With HSE06, we obtain for stannite Cu2ZnGeS4 (I-42m) a computed Eg^dir of 1.71 eV and a ρ of 4.32 g/cm3. Experiment gives Cu2ZnGeS4 (I-42m) a band gap of 2.25 eV (stannite, 300 K, direct) and a density of 4.354 g/cm³ (stannite, 300 K, X-ray).
With PBE, we obtain for Mg₂FeTiO₆ (R3) a computed Eg^dir of 0.24 eV.
Calculations on NaTaO₂ (P6̄m2) with HSE06 yield a computed Eg^dir of 2.72 eV and a ρ of 9.01 g/cm3.
Calculations on AgPN2 (I-42d) with HSE06 yield a computed Eg^dir of 4.16 eV.
With HSE06, we obtain for TlLuS₂ (R3m) a computed Eg^dir of 3.21 eV.
With HSE06, we obtain for Cs₃SnF₅ (I4cm) a computed Eg^dir of 4.81 eV.
With HSE06, we obtain for HoErN₂ (R3̄m) (remark: 4f levels left out) a computed Eg^dir of 1.34 eV.
Calculations on CsTaB₆O₁₂ (R3̄c) with HSE06 yield a computed Eg^dir of 6.53 eV.
With HSE06, we obtain for SrBi2Ta2O9 (I4/mmm) a computed Eg^dir of 4.12 eV. Measurements on SrBi2Ta2O9 (Cmc21) find a band gap of 3.94 eV (photoconductivity).
Calculations on Cs₂CuInCl₆ (R3m) with HSE06 yield a computed Eg^dir of 2.50 eV.
With r2SCAN, we obtain for MgMnAlH₆ (P4/nmm) a computed Eg^dir of 2.10 eV.
With r²SCAN+D3, we obtain for La₂Br₃Cl₃ (P6̄) a computed Eg^dir of 3.96 eV.
With r2SCAN, we obtain for CaCrSb (P4/nmm) a computed Eg^dir of 0.28 eV.
Calculations on LiSnTeI (P4/mmm) with HSE06 yield a computed Eg^dir of 0.45 eV.
Calculations on SrCaSe2 (I41/amd) with HSE06 yield a computed Eg^dir of 3.05 eV, a ρ of 4.15 g/cm3 and an E_compound − E_competing phases of 16 meV per atom.
With r2SCAN, we obtain for SbSeI (P3m1) a computed Eg^dir of 1.54 eV.
Calculations on LiTlCl₂ (I4/mcm) with r²SCANh yield a computed Eg^dir of 2.76 eV, a computed Eg^SOC of 2.52 eV, a ρ of 4.86 g/cm3 and an E_compound − E_competing phases of 32 meV per atom.
With HSE06, we obtain for Hf₄Ta₂O₁₃ (C2) a computed Eg^dir of 5.16 eV, a ρ of 10.65 g/cm3 and an E_compound − E_competing phases of 27 meV per atom.
Calculations on LuAgMo₂O₈ (I4̄) with r²SCANh yield a computed Eg^dir of 3.18 eV, a ρ of 6.68 g/cm3 and an E_compound − E_competing phases of -14 meV per atom. Experiment gives LuAgMo2O8 (scheelite-type, I41/a) a band gap of 3.08 eV.
Calculations on LuI₃ (R3̄) with HSE06 yield a computed Eg^dir of 4.22 eV. As measured, it has a band gap of 4.2 eV.
With HSE06, we obtain for Cs₃LiSn₄ (P4̄m2) a computed Eg^dir of 0.97 eV.
With HSE06, we obtain for CdBr2 (P63mc) a computed Eg^dir of 4.07 eV. In experiments on CdBr2 (R-3m), the optical gap is 4.96 eV (lowest exciton absorption band).
With HSE06, we obtain for Cs₂Cu₄ClF₁₁ (C2) a computed Eg^dir of 2.11 eV and a ρ of 4.36 g/cm3.
With HSE06, we obtain for AgBiS2 (R-3m) a computed Eg^dir of 1.92 eV, a ρ of 7.07 g/cm3 and an E_compound − E_competing phases of 20 meV per atom. As measured, AgBiS2 (matildite, P-3m1) has a density of 6.99 g/cm³ (calculated from X-ray cell).